Computed values

[HSE06 with spin–orbit coupling] Na2U2SiO8F2 (space group I41/amd, No. 141), hole carriers: Seebeck coefficient (1e+18 cm⁻³ doping, 600 K) = 676 uV/K, Seebeck coefficient (1e+19 cm⁻³ doping, 600 K) = 479 uV/K, Seebeck coefficient (1e+20 cm⁻³ doping, 600 K) = 285 uV/K, Seebeck coefficient (1e+21 cm⁻³ doping, 600 K) = 104 uV/K
[HSE06+D3(BJ)] TaNb5C3S6 (space group Cm, No. 8): mean atomic volume = 14.8 A^3/atom
[r²SCAN with HSE06 band edges] Cu2MgSiS4 (space group I-42m), Mg vacancy: ε(0/1-) − E_v = 0.09 eV, E_c − ε(0/1-) = 2.88 eV, ε(1-/2-) − E_v = 0.60 eV, E_c − ε(1-/2-) = 2.38 eV
[DFT-r2SCAN] Eu2Cu(SO4)2(TeO3)2 (space group P-1, No. 2): net spin moment = 0.62 μ_B/atom
[DFT-HSE06] Ti2WAl (space group P4/mmm, No. 123), Zn atom occupying an Al lattice site, 1 out of 8: energy of substitution = 0.73 eV
[r²SCAN+rVV10] Al2SiTe (space group I-42d): E above hull = 42 meV per atom, E_coh = 3.88 eV per atom, ρ = 3.32 g/cc, formation energy with SOC = -0.174 eV per atom
[DFT-r2SCAN] Ni5Ga3Sn2 (space group Cmcm, No. 63): mean atomic volume = 14.1 A^3/atom
[DFT-HSE06] amorphous tin-oxygen (33.3 at.% Sn and 66.7 at.% O), As atom occupying a Sn site, site-averaged (remark: this method missed its lab check; a learned potential made the glass; only 1 of 6 sites gave a value): vertical CTL (0 → -1) vs. VBM = 2.88 eV, E_C − E_t, vertical transition 0 → -1 = -0.58 eV
[DFT-r2SCAN] VMoP2 (space group P-3m1), (10-10) surface, 10.9 Å film: average nearest-neighbor distance ⟨d_NN⟩ = 2.357 angstrom, distance between the top and bottom atomic planes of the slab = 10.16 angstrom, min. internuclear distance = 2.276 angstrom
[DFT-HSE06] B1 cadmium(II) oxide: mean atomic volume = 13.0 A^3/atom; vs observed: volume = 12.95 Å³/atom (diffraction)
[DFT-PBEsol] TiMnCo4 (space group F-43m), -1.5% biaxial strain in the (001) plane: mean atomic volume = 11.4 A^3/atom
[DFT-HSE06] Ta3Mo2Co (space group P4/mmm, No. 123): lowest optical phonon frequency at Γ (imaginary shown as negative) = 59.14 cm⁻¹
[r²SCAN with HSE06 band edges] Ag/β-Ga2O3(010) (remark: this method failed its lab check): Φ_Bn = 1.39 eV, Φ_Bp = 2.80 eV
[DFT-r2SCAN] amorphous Zr–Ta–Ni (59 at.% Zr, 34 at.% Ta and 7 at.% Ni) (remark: a learned potential made the glass; this method failed its lab check): κ_total at 300 K = 5.73 W/mK, electronic part of the thermal conductivity (κ_el) at 300 K = 5.22 W/mK, vibrational contribution to the thermal conductivity at 300 K = 0.51 W/mK
[r²SCAN+rVV10] Na2HgPtI6 (space group P1, No. 1): 5d orbital population per Hg atom (occupied states) = 9.9, occupied Hg 5d band centre relative to the VBM = -6.62 eV, 5d orbital population per Pt atom (occupied states) = 8.9, occupied Pt 5d band centre relative to the VBM = -1.86 eV, 5p orbital population per I atom (occupied states) = 5.4, occupied I 5p band centre relative to the VBM = -1.94 eV
[DFT-r2SCAN] SrBiO3 (space group R-3, No. 148): shear modulus = 36.7 GPa, elastic modulus = 97.3 GPa, ν = 0.33, ρ = 6.88 g/cc, K = 87.4 GPa, universal anisotropy = 0.41